{"formula": "NaRuO(AsO₄)", "sg": "No. 15", "xc": "HSE06", "theoretical least direct gap [eV]": 2.20}
{"formula": "NaLiReBr6", "sg": "P-31c", "xc": "HSE06", "theoretical least direct gap [eV]": 2.74}
{"formula": "CsKFeCl4", "sg": "P21", "xc": "HSE06", "theoretical least direct gap [eV]": 3.65}
{"formula": "Cr2Te2Se", "sg": "R-3m", "xc": "HSE06", "theoretical least direct gap [eV]": 1.54, "theoretical band gap with spin-orbit coupling [eV]": 0.50}
{"formula": "BaS3", "sg": "P21212", "lab value": "BaS3 (P-421m): optical gap = 2.6 eV (give or take 0.1, at room temperature, from a Tauc plot of transmittance, on a polycrystalline film), band gap = 2.6 eV (film, 295 K, optical transmission)", "xc": "GW (G₀W₀@r2SCAN)", "theoretical least direct gap [eV]": 2.54, "quasiparticle weight at valence top": 0.75, "quasiparticle weight at conduction bottom": 0.78, "theoretical band gap with spin-orbit coupling [eV]": 2.45, "theoretical least direct gap with spin-orbit coupling [eV]": 2.54}
{"formula": "Rh2UO6", "sg": "P42/mnm", "xc": "HSE06", "theoretical least direct gap [eV]": 2.19, "theoretical band gap with spin-orbit coupling [eV]": 1.95, "theoretical least direct gap with spin-orbit coupling [eV]": 2.06}
{"formula": "Sc₂WN₄", "sg": "No. 164", "xc": "r2SCAN", "theoretical least direct gap [eV]": 2.17}
{"formula": "ordered Ga₀.₇₅Al₀.₂₅N", "sg": "No. 6", "lab value": "Ga0.75Al0.25N (alloy): optical gap = 4.2 eV (film, nanostructure, 10 K, approximate absorption edge, waveguide layer in GaN quantum dot heterostructure, photoluminescence excitation); Ga0.75Al0.25N (alloy, P63mc): band gap = 3.95 eV (film, 106 nm, 300 K, spectroscopic ellipsometry)", "xc": "HSE06", "theoretical least direct gap [eV]": 3.72, "theoretical band gap with spin-orbit coupling [eV]": 3.72}
{"formula": "Sr₂ZnPoO₆", "sg": "No. 12", "xc": "r2SCAN", "theoretical least direct gap [eV]": 0.85, "theoretical band gap with spin-orbit coupling [eV]": 0.87}
{"formula": "α-zinc sulphate", "xc": "HSE06", "theoretical least direct gap [eV]": 6.32}
{"formula": "C₃H₈NaO₆P", "sg": "No. 14", "xc": "HSE06", "theoretical least direct gap [eV]": 5.99, "theoretical band gap with spin-orbit coupling [eV]": 5.99}
{"formula": "Ag4SiO4", "sg": "P42/n", "xc": "r2SCAN", "theoretical least direct gap [eV]": 1.47}
{"formula": "Ba₃SrCa₂Te₆", "sg": "No. 12", "xc": "HSE06", "theoretical least direct gap [eV]": 2.39, "theoretical band gap with spin-orbit coupling [eV]": 1.93, "theoretical least direct gap with spin-orbit coupling [eV]": 2.12}
{"formula": "CsNa2Cd2Cl7", "sg": "I4/mmm", "xc": "HSE06", "theoretical least direct gap [eV]": 4.25, "theoretical band gap with spin-orbit coupling [eV]": 3.81}
{"formula": "LiFe(SeO4)2", "sg": "C2/m", "xc": "HSE06", "theoretical least direct gap [eV]": 3.51}
{"formula": "brannerite-type thorium titanate", "xc": "HSE06", "theoretical least direct gap [eV]": 4.94, "theoretical band gap with spin-orbit coupling [eV]": 4.61, "theoretical least direct gap with spin-orbit coupling [eV]": 4.84}
{"formula": "Cu₂SnTeS₂", "sg": "No. 36", "xc": "HSE06", "theoretical least direct gap [eV]": 0.71, "theoretical band gap with spin-orbit coupling [eV]": 0.68}
{"formula": "FeV(PO₄)₂", "sg": "No. 1", "xc": "HSE06", "theoretical least direct gap [eV]": 1.75}
{"formula": "Ca3SiO4Cl2", "sg": "P21/c", "xc": "HSE06", "theoretical least direct gap [eV]": 6.08, "theoretical band gap with spin-orbit coupling [eV]": 6.08}
{"formula": "Ra₂Ag₅CmS₆", "sg": "No. 12", "xc": "HSE06", "theoretical least direct gap [eV]": 2.25, "theoretical band gap with spin-orbit coupling [eV]": 2.24}
{"formula": "Pb3As2Te6", "sg": "R-3m", "xc": "HSE06", "theoretical least direct gap [eV]": 0.58, "theoretical band gap with spin-orbit coupling [eV]": 0.16, "theoretical least direct gap with spin-orbit coupling [eV]": 0.16}
{"formula": "Sr₄SiP₄", "sg": "No. 218", "xc": "HSE06", "theoretical least direct gap [eV]": 2.00, "theoretical band gap with spin-orbit coupling [eV]": 1.98}
{"formula": "C₁₂H₉FOS₂", "sg": "No. 4", "xc": "HSE06", "theoretical least direct gap [eV]": 3.15, "theoretical band gap with spin-orbit coupling [eV]": 3.13}
{"formula": "LiPuZrS₄", "sg": "No. 74", "xc": "HSE06", "theoretical least direct gap [eV]": 1.15}